DFT results

With rev-vdW-DF2, we obtain for PtAu2Br6 (P-31m) a cell volume per atom of 25.7 Å³ per atom.
Calculations on In4Te2SeS (P3m1) with vdW-DF-cx yield a computed energy gap between occupied and unoccupied states of 0.087 eV.
With the learned potential PET-MAD, at its own relaxed structure and not DFT's, we obtain for LaSnSi (Cmcm) a MLIP-relaxed volume of 26.84 Å³ per atom, a ML-potential energy of formation for structures optimised with the same potential of -0.678 eV/atom and a ML-potential decomposition energy (negative if stable, all structures relaxed with the same potential) of 50 meV atom⁻¹.
With PBEsol, fully quasi-harmonic, we obtain for PrRe2B2 (Fddd) a fully quasi-harmonic average linear thermal expansivity at room temperature using the PBEsol functional of 5.2 ppm/K.
Calculations on LaInTe2 (R-3m) with r2SCAN+rVV10 yield a crystal density of 5.79 g/cc and an atomisation energy per atom of 4.19 eV/atom.
Calculations on TaO2Cl2 (P2/c) with hybrid DFT (HSE06) yield a computed electronic band gap of 2.40 eV.
With PBE+D3(BJ), we obtain for cadmium monoxide (Fm-3m) (under uniaxial strain of +2.4% in the [111] direction, other dimensions fixed) a density of states within about 0.2 eV of the Fermi energy of 0.043 states/eV per atom.
Calculations on Cs2NiO3 (Cmcm) (double counting: following, kelvin: 600) with PBEsol+DMFT at 600 K, paramagnetic yield a charge gap of the paramagnetic DMFT solution of 0.0 eV, a maximum persistent local moment μ_loc (one Cartesian component, paramagnetic DMFT) of 0.5 μ_B and a largest single-axis instantaneous local moment from dynamical mean-field theory of 1.43 μ_B.
With DFT (r2SCAN), we obtain for Si3O4BrCl3 (C2) a computed direct band gap of 6.04 eV.
With r2SCANh, we obtain for MgCdB2O5 (Pc) a net magnetic moment μ of 0.00 μB/atom.
With r2SCAN+rVV10, we obtain for NaLi2Al3F12 (C2/c) a cell volume per atom of 13.5 Å³ per atom.
Calculations on YNi2ScO6 (R3) with r2SCAN+U yield a net magnetic moment μ of 0.20 μB/atom.
With DFT (r2SCAN), we obtain for EuAu (Pnma) a crystal density of 10.68 g/cc, an energy relative to competing phases of -47 meV atom⁻¹, an atomisation energy per atom of 3.67 eV/atom and a D(E_F) of 0.70 per eV per atom.
Calculations on Ho2O2Se (P-3m1) with hybrid DFT (HSE06) (remark: 4f levels left out) yield a computed direct band gap of 3.28 eV.
Calculations on SrAu2Al2 (P4/nmm) with DFT (r2SCAN) yield a phonon contribution to the resistivity at room temperature along the best-conducting axis of 19.51 μΩ-cm.
In the lab, BaSe (Fm-3m) shows a volume of 35.94 Å³/atom (diffraction). With r2SCAN+rVV10, we obtain for barium monoselenide (Cmcm) a cell volume per atom of 33.4 Å³ per atom.
With DFT-PBE, we obtain for Ba2NdBiO6 (P2_1/c) a crystal density of 7.02 g/cc and an energy relative to competing phases of -62 meV atom⁻¹.
With DFT (LDA), we obtain for gamma titanium monoaluminide a lowest zone-centre optic mode frequency (negative when imaginary) of 274.3 cm^-1.
Calculations on Th2Tl (I4/mcm) with DFT-PBEsol yield a temperature coefficient of the phonon-limited resistivity at room temperature of 0.34 % per K.
Calculations on CsPtAg (P4/mmm) with DFT (r2SCAN) yield a formation enthalpy of 0.56 eV/atom.
With r2SCAN+rVV10, we obtain for KAl(CO3)2 (R-3m) a crystal density of 2.83 g/cc and an atomisation energy per atom of 5.82 eV/atom.
Calculations on W3MoTcN3 (P3m1) with DFT (r2SCAN) yield a shear modulus of 185.5 GPa and a modulus of elasticity in tension of 476 GPa.
Calculations on Li4I3Cl (Pm-3m) with DFT-PBE (remark: doubtful: the cell and its end members may not have kept one structure) yield an E_mix (ref. LiCl and LiI, both Fm-3m) of 49.59 meV atom⁻¹.
Calculations on CaAuAs (F-43m) with DFT (LDA) yield a density of states within about 0.2 eV of the Fermi energy of 0.050 states/eV per atom.
With DFT (r2SCAN), we obtain for CsZn4GeAs2 (P4/mmm) a cell volume per atom of 22.8 Å³ per atom.
Measurements on Cr2S3 (β, R-3) find an ordered moment of 1.82 μB (for Cr, 4.2 K, Cr III site). With DFT (r2SCAN), we obtain for dichromium trisulfide (Pbcn) a largest site-resolved magnetic moment of 2.79 μ_B, a magnetization of 0.84 T and an energy of the lowest non-ferromagnetic order relative to the ferromagnetic state of 20 meV per magnetic atom.
With DFT-PBE, we obtain for Yb2SbF7 (Cmcm) a net magnetic moment μ of 0.00 μB/atom.
Calculations on Na3Br (P4/nmm) with r2SCAN+rVV10 yield a cell volume per atom of 33.0 Å³ per atom.
Experimentally, Ag2F (P-3m1) has a band gap of 0 eV (hexagonal, a metal, no gap). Calculations on disilver monofluoride (P-3m1) with DFT-PBEsol yield a computed electronic band gap of 0.00 eV.
With DFT (LDA), we obtain for NiAs-type PtSn (under 2 GPa pressure) a density of states within about 0.2 eV of the Fermi energy of 0.351 states/eV per atom and an average Fermi velocity of 9.932 10⁵ m/s.
Calculations on Ti3CdC (Pm-3m) with PET-OMAD-S (machine-learned potential) (remark: without LO-TO splitting) yield a highest phonon wavenumber at q = 0 (without LO–TO splitting) of 647 cm^-1.
With DFT (r2SCAN), we obtain for Ba2PbZrO6 (R-3) an optical dielectric constant of 4.78, a lowest optical phonon frequency at Γ of 17 cm^-1, a top of the phonon spectrum at Γ with the LO–TO correction applied of 734 cm^-1 and a mean wavenumber of the polar vibrational modes of 143 cm^-1.